Simulation summary

formula  space group  case  functional  remark  result  experiment
CaInIrO6  P-31c  -  hybrid DFT (HSE06)  -  maximum absolute local magnetic moment on Ir (atomic-sphere integration) 0.78 μB; maximum absolute local magnetic moment on O (atomic-sphere integration) 0.12 μB  -
Ba₂OTe  P4/nmm, #129  -  PET-OMAD-S (machine-learned potential)  -  volume 31.3 Å^3/atom  volume 31.49 Å³/atom (200 K, diffraction)
Ba₃MoO₆  C2/m, #12  -  GW (G0W0@r2SCAN)  -  computed minimum direct band gap 4.01 eV; Z factor at the valence band edge 0.73; Z(CBM) 0.79; computed fundamental gap including spin–orbit effects 3.60 eV; computed lowest direct bandgap including spin-orbit interaction 4.00 eV  -
ReO3-type scandium fluoride  -  -  revTPSS  -  lattice parameter a 4.053 Å  a = 4.01 Å (cubic, A-site-vacant perovskite)
Ti₂NiRhSb₂  R3m, #160  -  r2SCAN+rVV10  the magnetic order is undecided  highest magnetic moment on any atom 0.46 μB; μ0M 0.00 T; absolute spin polarisation at the Fermi level 0.00 %; energetic preference for ferromagnetism over the lowest-lying alternative ordering -3 meV per magnetic atom  -
tetragonal Ru2Si3  P-4c2  -  DFT (r2SCAN)  -  mean LO phonon frequency ωLO 33 meV  -
tetragonal ZrO₂ (100)/HfSiO₄ (101)  -  -  r2SCAN+rVV10  -  work of separation 2.45 J/m^2; shortest interatomic distance across the interface 2.02 Å; interface dipole barrier -0.22 eV  -
MgHfO₃ (magnesium hafnate)  R3c, #161  -  r2SCAN (on a learned potential's structures, which DFT didn't relax again where its forces were small, with any size correction from that potential's own relaxations)  -  migration barrier Em for 3D O diffusion by the vacancy mechanism 0.95 eV  -
C₁₈H₈N₅S₂  P2₁/m, #11  -  r2SCAN+rVV10  -  wavelength at the reflectance minimum 530 nm; reflectivity at the dip 8 %  -
Pd₃Au₂Cd  P4/nmm, #129  -  phonons alone in r2SCAN, at 300 K  -  electron MFP at 300 K from r²SCAN 39.3 nm  -
Rh₁₀SnPb  C2/m, #12  +1% uniaxial strain along [100]  PET-OMat-S (machine-learned potential)  -  volume 15.3 Å^3/atom  -
BaZnMnF₆(101̄0) slab  P312, #149  2 F termination above Zn, from the bulk band edges  hybrid DFT (HSE06)  -  E_vac − E_VBM 6.88 eV  -
YSe2  P21/c  electrons  r2SCAN+SOC  The undoped crystal's own electrons and holes change the coefficient by 10 μV/K or more up to 10¹⁸ per cm³ at 300 K, up to 10¹⁹ at 600 K and up to 10²⁰ at 900 K, and the second set's often at heavier doping and lower temperature too. Those values, of which some even have their sign reversed, hang on the gap, and on giving electrons and holes the same relaxation time. r2SCAN usually makes a gap too narrow. HSE06 gives these bands a gap of 0.54 eV  Seebeck coefficient at 600 K and a carrier concentration of 1e+18 cm⁻³ 183 μV K⁻¹; Seebeck coefficient at 600 K and a carrier concentration of 1e+19 cm⁻³ -123 μV K⁻¹; Seebeck coefficient at 600 K and a carrier concentration of 1e+20 cm⁻³ -97 μV K⁻¹  -
P63/mmc Lu(0001) on Fm-3m MgO(100)  -  -  r2SCAN+rVV10  this method failed a lab check: work of separation  work of separation 1.05 J/m^2  -
LiZnP  F-43m  -  G0W0@r2SCAN (with r2SCAN's spin-orbit coupling added)  -  computed direct QP gap (G₀W₀+SOC) 2.63 eV; computed Eg,dir − Eg (G0W0+SOC) 0.56 eV  -
Ti₄SnC₂S  P6̄m2, #187  -  DFT (r2SCAN)  -  carbon 2p occupation number per atom 3.4; band center ε_2p − EF of occupied C states -3.72 eV; sulfur 3p occupation number per atom 4.6; band center ε_3p − EF of occupied S states -5.25 eV  -
ordered Hg₀.₂₅Cd₀.₇₅S  Pmn2₁, #31  -  hybrid DFT (HSE06)  -  computed VBM–CBM gap 1.75 eV  -
TlMnScS₃  Cmcm, #63  -  r2SCAN shifted to the HSE06 gap  -  n (E ∥ a, λ = 589 nm) 2.87; refractive index along the b axis at 589 nm 2.72; n (E ∥ c, λ = 589 nm) 2.91  -
BiSeCl  Pnma  -  r2SCAN+rVV10 and r2SCAN  -  electron–LO-phonon coupling constant αe 1.69; Eb (electron polaron) 36 meV; electron-polaron mass m_pol 0.66 m₀; mean LO phonon frequency ωLO 21 meV  -
NpAl₂(100) slab  Fd3̄m, #227  2 Al termination above Np and, on the other side, Np termination above 2 Al  DFT (r2SCAN)  -  surface energy averaged over both terminations 1.68 J/m^2; mean direction-averaged surface stress (tensile positive) 0.9 N/m  -
amorphous Hf2Sc2O7 on monolayer WSe2  -  -  DFT (r2SCAN)  a learned potential made the glass; this method failed its lab check  insulator density 6.481 g cm⁻³; ε_inf (insulator) 4.061  -
SrSnI₄  C2/m, #12  119Sn Mössbauer spectroscopy  r2SCAN+rVV10  -  Sn IS vs. CaSnO₃ or SnO₂ 4.06 mm/s; tin quadrupole splitting Δ -0.08 mm/s; Vzz(Sn) 0.97 ×10²¹ V/m²; Sn quadrupolar asymmetry parameter ηQ 0.45  -
Ir₃B₂  Fdd2, #43  -  DFT (r2SCAN)  -  C44 196 GPa; C55 40.2 GPa; C66 47.6 GPa  -
TiAs₂O₇ (titanium pyroarsenate)  C2/c, #15  O vacancy defect, site 8f at 0.24 0.01 0.92, in the growth that favours it most  r2SCAN with HSE06 band edges  further charges may be stable  midgap formation energy 0.52 eV  -